compound  space group  case  theory  mean atomic volume [Å³/atom]  experiment
kotulskite (PdTe)  P63/mmc  -1.2% uniaxial strain along [1-100]  DFT (LDA)  20.4  unstrained PdTe (P63/mmc): volume = 21.17 Å³/atom (diffraction)
TaFe2In  Fm-3m, cubic  -  MACE-MPA-0 (machine-learned potential)  14.8  -